{"formula": "monoclinic Sr3Al2Ge4 (strontium aluminum germanide)", "sg": "C2/m", "xc": "r2SCAN+SOC", "remark": "The undoped crystal's own electrons and holes change the coefficient by 10 μV/K or more up to 10¹⁹ per cm³ at 300 K, up to 10²⁰ at 600 K and up to 10²⁰ at 900 K, and the second set's often at heavier doping and lower temperature too. Those values, of which some even have their sign reversed, hang on the overlap, and on giving electrons and holes the same relaxation time. r2SCAN can close a real gap. HSE06 gives these bands no gap", "S (undoped, τ ∝ 1/DOS, 300 K) [uV/K]": 0, "S (undoped, τ ∝ 1/DOS, 600 K) [uV/K]": -20, "S (undoped, τ ∝ 1/DOS, 900 K) [uV/K]": -23}
{"formula": "rhombohedral Nb2FeC (niobium iron carbide)", "sg": "R-3m", "xc": "DFT-PBEsol", "V/N [Å^3/atom]": 13}
{"formula": "KAgBeCl4", "sg": "P21/m", "xc": "r2SCAN+rVV10", "beryllium electric field gradient (Vzz) [×10²¹ V/m²]": -0.058, "electric field gradient asymmetry η at the beryllium nucleus": 0.15, "modulus of the beryllium nuclear quadrupole coupling e²Qq/h [MHz]": 0.075, "highest Be NQR frequency [MHz]": 0.037}
{"formula": "Cu2HgSnTe2S2", "sg": "Fmm2", "xc": "r2SCAN+SOC", "remark": "The undoped crystal's own electrons and holes change the coefficient by 10 μV/K or more up to 10²⁰ per cm³ at 300 K, up to 10²⁰ at 600 K and up to 10²¹ at 900 K, and the second set's often at heavier doping and lower temperature too. Those values, of which some even have their sign reversed, hang on the overlap, and on giving electrons and holes the same relaxation time. r2SCAN can close a real gap. HSE06 gives these bands a gap of 0.23 eV", "S (undoped, τ ∝ 1/DOS, 300 K) [uV/K]": -66, "S (undoped, τ ∝ 1/DOS, 600 K) [uV/K]": -74, "S (undoped, τ ∝ 1/DOS, 900 K) [uV/K]": -69}
{"formula": "orthorhombic GeO", "sg": "Pca21", "case": "fluorine dopant on an oxygen site", "xc": "DD-RSH-CAM", "remark": "further charges may be stable", "(0/+) CTL above the VBM [eV]": 2.04, "(0/+) CTL below the CBM [eV]": 1.20, "(-/0) CTL above the VBM [eV]": 2.10, "(-/0) CTL below the CBM [eV]": 1.14}
{"formula": "tetragonal TlAu2PO4", "sg": "I-42m", "case": "cell parameters taken from KAu2PO4", "xc": "DFT-HSE06", "strong-absorption onset (α = 10 μm⁻¹) [eV]": 3.142, "optical reflectance for 589 nm light [%]": 18.60, "refractive index at a wavelength of 589 nm": 2.516, "extinction coefficient at 589 nm": 0.029, "refractive index at a wavelength of 193 nm": 2.109, "extinction coefficient at 193 nm": 0.634}
{"formula": "monoclinic PbAs2O4", "sg": "P21/c", "xc": "DFT-r2SCAN", "minimum As–O interatomic distance [Å]": 1.74, "minimum Pb–O interatomic distance [Å]": 2.26}
{"formula": "tetragonal BaMn2As2 (barium manganese arsenide)", "sg": "I4/mmm", "xc": "DFT-r2SCAN", "highest spin moment of any atom [Bohr magnetons]": 4.010, "measured": "ordered moment 3.9 μB (ThCr2Si2 type, for Mn)"}